Simulation summary

We ran PBEsol on PbIn2Zr2O4 [P-3m1] (wavelength: 633, thickness: 10) and found that its minimum ħω_p over polarizations is 0.08 eV, its intermediate principal plasma energy normalized to the largest is 1, its transparency bandwidth above the lowest plasmon energy is 0.49 eV, its R(633 nm) is 61 %, its localised surface plasmon Q factor (−ε1/ε2) for 633 nm light is 0.97 and its L* is 79. When zinc-blende manganese antimonide is calculated with r2SCAN, the net spin moment is 2.00 μB per atom. In experiments on MnSb (P63/mmc), the saturation moment per atom is 1.75 μB. We ran r2SCAN on CeIr2B2 [Fddd] and found that its ρ is 12.05 g cm⁻³, its signed distance to the hull of all other phases (positive above) is -69 meV/atom and its atomisation energy per atom is 6.95 eV per atom. We ran r2SCAN on BaMnAsF [P4/nmm] and found that its ρ is 5.44 g cm⁻³, its signed distance to the hull of all other phases (positive above) is -36 meV/atom and its atomisation energy per atom is 4.48 eV per atom.